Experimental results

compound & method & cell volume [Å³] \\
\hline
Hf (β, bcc, Im-3m, 2 atoms per cell, above 1743 C) & experiment & 47.05 \\
LaCrO3 (cubic, Pm-3m, Z = 1, 1500 K, at transition to cubic, X-ray diffraction) & experiment & 60.24 \\
CuC2N7H6Cl (P21/c, Z = 4, 293 K, diffraction) & experiment & 764 \\
MnS (wurtzite, P63mc, 4 atoms per cell, red form) & experiment & 88.06 \\